Simulation summary

tetragonal PbTiO3 (P4mm) (+1.5% uniaxial strain along [110]) was studied in r2SCAN, where its volume equals 12.9 Å³/atom. Experiment gives unstrained PbTiO3 (P4mm) a volume of 12.68 Å³/atom (298 K, diffraction).

Within r2SCAN+rVV10, Cs2Ni33Ge15 (P4/mmm) is found to have a volume of 13.1 Å³/atom.

Within MS2, Tl2S (R3) is found to have a volume of 28.8 Å³/atom. In the lab, it shows a volume of 28.91 Å³/atom (diffraction).

Within r2SCAN+U+rVV10, CsCoCl3 (P63/mmc) is found to have a volume of 26.4 Å³/atom. Experimentally, it has a volume of 27.09 Å³/atom (diffraction).

Within PET-OMat-S (machine-learned potential), Fe3Al2Si4 (Cmcm) is found to have a volume of 12.5 Å³/atom. Measurements on it find a volume of 12.81 Å³/atom (293 K, diffraction).

Within non-SCC DFTB (tight binding), alpha-cristobalite SiO2 (P41212) (+1% uniaxial strain along [001]) is found to have a volume of 13.7 Å³/atom. Experiment gives unstrained SiO2 (P41212) a volume of 14.27 Å³/atom (diffraction).

Within r2SCAN, Er3Co2Ge3 (Cmcm) is found to have a volume of 18.4 Å³/atom.

ZrCl3 (P63/mcm) was studied in optB86b-vdW, where its volume equals 26.2 Å³/atom. In the lab, ZrCl3 (C2/m) shows a volume of 40.84 Å³/atom (diffraction).